## PtAg3Au12 (P4/mmm)
r²SCAN results
volume: 17.3 A^3/atom

## IrSe4Y5 (I4/mmm)
r²SCAN results
⟨ε_2^inter⟩ (800–2500 nm): 19

## Ca3MnNiO6 (R-3c)
r2SCAN+U results
rigidity modulus: 79.7 GPa
E-modulus: 199 GPa
Poisson's ratio ν: 0.25
theoretical density: 4.34 g/cm3
inverse volume compressibility: 133 GPa
A^U: 0.26

## anti-bixbyite Mg3N2
r²SCAN results
rigidity modulus: 86 GPa
E-modulus: 207 GPa

## C2Ga2Mo3V (P3m1)
r²SCAN results
reflectance at 450 nm: 46 %
reflectance at 550 nm: 46 %
reflectance at 633 nm: 46 %
reflectance at 650 nm: 48 %

## rutile GeO2, As-vacancy pair (As_Ge–V_Ge)
HSE results
remark: As_Ge–v_Ge can rearrange into a lower defect
metastable double acceptor level (1-/2-) above E_v: 1.40 eV
metastable double acceptor level (1-/2-) below E_c: 2.33 eV

## Li4Np3S8Y (R-3m)
r²SCAN results
effective density of states in the valence band at room temperature: 9.1e+19 per cm³
energy separation to the next valence band of the same spin: 0.00 eV
E_VBM − E_VBM(opposite spin): 2.19 eV

## CsBeNpTe3 (P21/m)
r2SCAN+rVV10 results
cohesion energy: 3.90 eV atom⁻¹
theoretical density: 5.68 g/cm3
spin-orbit-corrected formation energy per atom: -0.983 eV atom⁻¹

## F8Ge3 (P2_1/c), Ge vacancy (V_Ge), lattice site 4e (0.37, 0.09, 0.33), growth environment where the defect forms most readily
r2SCAN+rVV10 with HSE06 band edges results
remark: further charges may be stable
defect formation enthalpy with the Fermi energy at midgap: 0.45 eV

## ordered WS1.5Te0.5 (P3m1), neutral S-on-Te antisite (S_Te) (site 2 of 2), 36-atom supercell, elemental reference states
r2SCAN+D3(BJ) results
formation energy: -1.81 eV

## Eu3P4Pd4 (Pmmm)
r²SCAN results
Drude plasma frequency: 2.80 eV
RMS Fermi velocity: 2.83 ×10⁵ m/s
product of electrical resistivity ρ and carrier mean free path λ: 22.0 ×10⁻¹⁶ Ω m²
lowest free-carrier plasma energy: 2.35 eV
plasma frequency along the direction where it is highest: 3.26 eV
product of resistivity and electron mean free path along the most favourable axis: 17.0 ×10⁻¹⁶ Ω m²

## CuZn2Ta2N5 (Cmc21)
derived from HSE06, and from the study of doping limits (r2SCAN, against HSE06's band edges) results
width of the Fermi-level window between the doping limits: 0.14 eV

## InMoSn (Fddd)
r²SCAN results
mean Bader atomic volume of molybdenum: 18.0 Å^3
mean Bader atomic volume of indium: 21.8 Å^3
mean Bader atomic volume of tin: 23.9 Å^3

## Co4Ni (Immm), +2% biaxial strain parallel to (100)
GGA-PBEsol results
remark: doubtful
E_strained − E_unstrained: 11.30 meV atom⁻¹

## Sr2YFe3O8 (P4/mmm)
r2SCAN+U results
Pugh's ductility index (B/G): 2.03
longitudinal sound velocity: 6.82 km s⁻¹
transverse acoustic velocity: 3.72 km s⁻¹
mean sound velocity v_m: 4.15 km s⁻¹
θ_Debye: 532 K
amorphous limit of the lattice thermal conductivity: 1.5 W/m-K

## O4SiZn2-IV
r²SCAN results
volume: 11.5 A^3/atom
lab value: O4SiZn2 (R-3): volume = 12.46 Å³/atom (diffraction)